1. amorphous Si21Ge12Te38Se29: r²SCAN+rVV10 (remark: a learned potential made the glass; this method failed its lab check; its conductivities tend to be low) Allen-Feldman thermal conductivity at 100 K 0.107 W/m-K, Allen-Feldman thermal conductivity at 150 K 0.113 W/m-K, Allen-Feldman thermal conductivity at 200 K 0.116 W/m-K, Allen-Feldman thermal conductivity at 250 K 0.117 W/m-K, Allen-Feldman thermal conductivity at 400 K 0.119 W/m-K, Allen-Feldman thermal conductivity at 500 K 0.120 W/m-K
2. Bi4In3Ni7Zr6La (No. 146): DFT-r2SCAN mass density 8.84 g cm⁻³, decomposition energy (negative if stable) 62 meV per atom, cohesive energy 4.69 eV/atom
3. AgAsTeO6 (No. 149): DFT-r2SCAN mass density 5.82 g cm⁻³, decomposition energy (negative if stable) -26 meV per atom, cohesive energy 3.77 eV/atom
4. AuAgBa2 (No. 11): DFT-r2SCAN C44 14.8 GPa, C55 12.8 GPa, C66 14.7 GPa, C15 -1.1 GPa, C25 0.6 GPa, C35 1.4 GPa
5. Sc5Nb (Cmmm): DFT-r2SCAN log-log slope of magnetic moment versus volume 2.37, bulk modulus 64.1 GPa
6. CaRhTeO6 (P312): DFT-r2SCAN magnetic moment on the rhodium atom 0.50 μ_B
7. PbRa2F6 (No. 71): DFT-r2SCAN mean atomic volume 20.2 A^3/atom
8. amorphous WO3, H on O's site: DFT-HSE06 (remark: this method failed its lab check; a learned potential made the glass; the carrier often lies away from the defect) standard deviation of the (0/-1) charge transition level above the VBM across sites 0.23 eV, standard deviation of the (+1/-1) charge transition level above the VBM across sites 0.15 eV
9. lanthanum monosilicate (No. 15), substitutional N impurity at the O site (N_O), site 8f at 0.2 0.44 0.43: r²SCAN with HSE06 band edges PL FWHM (300 K, electron capture, initial charge 0) 0.70 eV
10. C16H14N4S2 (No. 7): DFT-HSE06 theoretical Eg (direct) 4.14 eV, theoretical band gap including spin-orbit coupling 3.94 eV
11. Mn3K2S4 (001) surface (No. 13), half a plane of K termination above Mn: DFT-r2SCAN surface formation energy 0.64 J m-2
12. NiCoTi (No. 164): DFT-r2SCAN bandwidth of spin-wave excitations 298 meV
13. AgFeSe2O6 (No. 33): r²SCAN+U elastic shear modulus 23.9 GPa, E 62.7 GPa, ν 0.31, mass density 4.91 g cm⁻³, bulk modulus 52.9 GPa, elastic anisotropy (universal index) 1.2
14. La6Sb2As3Se (No. 12): r²SCAN+rVV10 density of states at the Fermi level 0.22 per eV per atom
15. VAl3O4Cl4 (No. 42): r²SCAN+D3(BJ) mean atomic volume 15.1 A^3/atom
16. Au2Ti5Si2 (No. 64): DFT-r2SCAN unscreened free-electron (Drude) plasma energy 1.95 eV, unscreened plasma energy (minimum over polarisation directions) 1.33 eV, lowest bulk plasmon energy 15.56 eV, −ε1/ε2 at 633 nm 0.17, solar absorptance αs (opaque) 41 %, visible light transmittance of a 10 nm film 27 %
17. C18H12ClN5 (No. 2): r²SCAN+rVV10 electron m* at 23° relative to [011] 2.1 m0, electron m* at 3° relative to [11−1] 5.7 m0, electron effective mass at 28° from the a axis 9.1 m0
18. Na4Si2Te5 (No. 2): r²SCAN+rVV10 mean atomic volume 29.9 A^3/atom [experimental value: Na4Si2Te5 (P21/c): volume = 30.54 Å³/atom (293 K, diffraction)]
19. InNb5Ta4 (No. 123): DFT-r2SCAN mean atomic volume 18.4 A^3/atom
20. V3Te4 (No. 148): DFT-r2SCAN lowest zone-center optical phonon frequency (negative if imaginary) -103.1 cm⁻¹
21. GaAgP2Se4S2 (No. 5): HSE06+D3(BJ) theoretical energy gap 1.65 eV
22. GaHf2 (No. 194): DFT-r2SCAN ωp 4.17 eV, root-mean-square Fermi velocity 3.81 ×10⁵ m/s, resistivity–mean free path product (ρλ) 11.6 ×10⁻¹⁶ Ω m², smallest intraband plasma frequency 3.35 eV, plasma frequency along the direction where it is highest 5.45 eV, resistivity × MFP along the best axis 7.45 ×10⁻¹⁶ Ω m²
23. RhFeCuS4 (No. 91): r²SCAN shifted to the HSE06 gap ordinary-ray index of refraction at a wavelength of 589 nm 3.80, index of refraction along c at a wavelength of 589 nm 3.66
24. AuPtPdFe (No. 99): DFT-r2SCAN unscreened free-electron (Drude) plasma energy 6.08 eV, unscreened plasma energy (minimum over polarisation directions) 5.94 eV, −ε1/ε2 at 633 nm 0.26, solar absorptance αs (opaque) 34 %, visible light transmittance of a 10 nm film 19 %, spectral extent of optical hyperbolicity 0.00 eV
25. tetragonal AuCsBr3 perovskite (No. 139): DFT-HSE06 theoretical Eg (direct) 1.59 eV [experimental value: optical gap = 1.6 eV (distorted perovskite, optical reflectivity)]
26. Y2MgHfO6 (P21/c), (010) surface, ending in half a plane of O over half a plane of O and YO: DFT-r2SCAN theoretical Eg,surf 3.51 eV
27. Al3AgAs2Te2 (No. 115): HSE06 with spin–orbit coupling a-axis Seebeck coefficient αa (undoped, T = 900 K) -192 uV/K, undoped thermopower at 900 K with ∇T along c -206 uV/K
28. Ba3RhO6 (C2/m): DFT-HSE06 (remark: not the ground state) ΔHf -1.85 eV/atom
29. titanium nitride (001) (rock salt type)–niobium(110) interface: r²SCAN+rVV10 work of separation 2.83 J m-2, adhesion work (no more than twice the surface energy of the metal) 2.83 J m-2, contact angle θ 81.8 degrees, interfacial distance 2.17 Å
30. GaZn2Pd5Ca2 (No. 127): DFT-r2SCAN resistivity × MFP, worst axis 23.4 ×10⁻¹⁶ Ω m²
31. AlGaTe3 (No. 9): r²SCAN+rVV10 elastic shear modulus 20 GPa, E 49 GPa
32. Pt5Pa (No. 216): DFT-r2SCAN C_abs/V of a small sphere in water (400–700 nm) 10 μm²/μm³, C_abs/V of a small sphere in water (700–1350 nm) 2.7 μm²/μm³